Simulation summary

a-BSiON (23.2 at.% B, 15.5 at.% Si, 52.1 at.% O and 9.2 at.% N) by r²SCAN+rVV10 (remark: a learned potential made the glass) -> v_L 5.25 km s⁻¹, transverse acoustic velocity 2.93 km s⁻¹
orthorhombic Fe3Al (Immm, orthorhombic) by r²SCAN -> ΔH_f -0.17 eV atom⁻¹; vs experimental value: Fe3Al (Fm-3m): formation enthalpy -78 kJ/mol, or -0.202 eV/atom (assessed experimental data)
orthorhombic Mg3Pt2Ge2 (Pbcm, orthorhombic) by r²SCAN -> ω_p 3.06 eV, RMS Fermi velocity 5.31 ×10⁵ m/s, figure of merit ρ_0λ 29.8 ×10⁻¹⁶ Ω m², lowest free-carrier plasma energy 2.37 eV, maximum plasma energy ħω_p 3.95 eV, ρ × λ (best axis) 18.7 ×10⁻¹⁶ Ω m²
monoclinic Sr2Ca6Mg (C2/m, monoclinic) by r²SCAN -> ⟨V_Bader⟩(Sr) 30.5 Å^3, ⟨V_Bader⟩(Ca) 44.0 Å^3, ⟨V_Bader⟩(Mg) 65.1 Å^3
monoclinic Rb3Ba2PaTe6 (C2/m, monoclinic) by r²SCAN+rVV10 -> average net Bader charge per Rb atom 0.79 e, average net Bader charge per Ba atom 1.40 e, average net Bader charge per Pa atom 1.97 e, average net Bader charge per Te atom -1.19 e
monoclinic ordered Zr2FePtSb0.5As1.5 (C2, monoclinic), -1.5% biaxial strain in the (100) plane by GGA-PBEsol -> mean atomic volume 17.9 Å^3/atom
monoclinic Bi2Te3 (C2/m, monoclinic), antisite Te on the Bi sublattice, site 4i at 0.23 0 0.69 by HSE06 -> (+/0) donor level above the valence band 0.54 eV, (+/0) donor level below the conduction band 0.00 eV
monoclinic Nb2O2(Se2O5)(SeO3)2 (Pc, monoclinic) by r²SCAN -> static k value 15.3
Co2MnO6 (Cmce) by r²SCAN+U+rVV10 -> paramagnetic Curie–Weiss temperature 24 K
Sc6NiAl2 (P-62m) by r²SCAN -> ⟨V_Bader⟩(Sc) 14.3 Å^3, ⟨V_Bader⟩(Ni) 31.6 Å^3, ⟨V_Bader⟩(Al) 35.9 Å^3
Fm-3m Au(100) on Im-3m Cr(100) by r²SCAN+rVV10 -> work of separation 3.71 J/m2, shortest interatomic distance across the interface 2.76 Å, contact potential difference 1.23 eV
SrSe (P63/mmc) by r²SCAN+rVV10 -> principal EFG component V_zz at the Sr site -0.86 ×10²¹ V/m², asymmetry parameter of the electric field gradient at Sr 0.00, Sr quadrupolar coupling magnitude 6.37 MHz, highest Sr NQR frequency 1.06 MHz, principal EFG component V_zz at the Se site 2.47 ×10²¹ V/m², asymmetry parameter of the electric field gradient at Se 0.00
orthorhombic K3OsNb2O9 (Cmcm, orthorhombic) by HSE06 -> computed smallest direct gap 1.79 eV
FeSi-type TcSi by r²SCAN -> density 7.84 g/cm³, energy relative to the most stable decomposition products -17 meV per atom, cohesive energy (E_coh) 5.99 eV atom⁻¹, density of states at the Fermi level 0.68 per eV per atom; vs experimental value: density 7.848 g/cm³ (X-ray)
monoclinic Ra2LaAg5S6 (C2/m, monoclinic) by r²SCAN+rVV10 -> ⟨V_Bader⟩(Ag) 19.8 Å^3, ⟨V_Bader⟩(Ra) 29.6 Å^3, ⟨V_Bader⟩(La) 20.8 Å^3, ⟨V_Bader⟩(S) 26.5 Å^3
vertical indium oxychloride/palladium diselenide heterostructure of monolayers by HSE06 with r²SCAN's spin-orbit shift -> computed E_g(bottom layer) 2.25 eV, computed E_g(top layer) 4.25 eV
orthorhombic HgCd2S3 (Cmc2_1, orthorhombic), vacancy on the S sublattice, site 4a at 0 0.17 0.62 by r²SCAN+rVV10 with HSE06 band edges (remark: further charges may be stable) -> (2+/0) transition level above the valence band 0.71 eV, (2+/0) transition level below the conduction band 0.91 eV
orthorhombic AgCu2GaS4 (Pmn2_1, orthorhombic), -3% uniaxial strain along [001] by TPSS -> computed E_g 0.00 eV
orthorhombic CaCuSn (Pnma, orthorhombic) by r²SCAN -> Cu quadrupolar coupling magnitude 11.7 MHz, highest Cu NQR frequency 5.86 MHz, principal EFG component V_zz at the Sn site 12.5 ×10²¹ V/m², asymmetry parameter of the electric field gradient at Sn 0.11
rhombohedral Na2Mn3Br8 (R-3m, rhombohedral) by r²SCAN+U+rVV10 -> m*_DOS (electrons) 7.1 m_0, 300 K effective density of conduction-band states N_C 4.7e+20 per cm³, energy separation to the next conduction band of the same spin 0.00 eV, effective mass of holes 2.6 m_0, hole DOS mass m_dh 7.2 m_0, effective density of states in the valence band at 300 K 4.8e+20 per cm³
Ba3Bi2ThO9 (P-3m1) by r²SCAN -> ω_p 0.84 eV, RMS Fermi velocity 4.54 ×10⁵ m/s, figure of merit ρ_0λ 334 ×10⁻¹⁶ Ω m², lowest free-carrier plasma energy 0.40 eV, maximum plasma energy ħω_p 0.98 eV, ρ × λ (best axis) 245 ×10⁻¹⁶ Ω m²
hexagonal HfFe4B (P6/mmm, hexagonal) by r²SCAN -> ΔH_f -0.18 eV atom⁻¹
tetragonal MnCuZn2 (P4/mmm, tetragonal) by r²SCAN -> interband ε_2 at 3 eV 9.0, interband ε_2 at 5 eV 6.1
Sr18Ni13O42 (P1) by r²SCAN+U -> energy above the hull (EAH) 22 meV per atom, density 5.40 g/cm³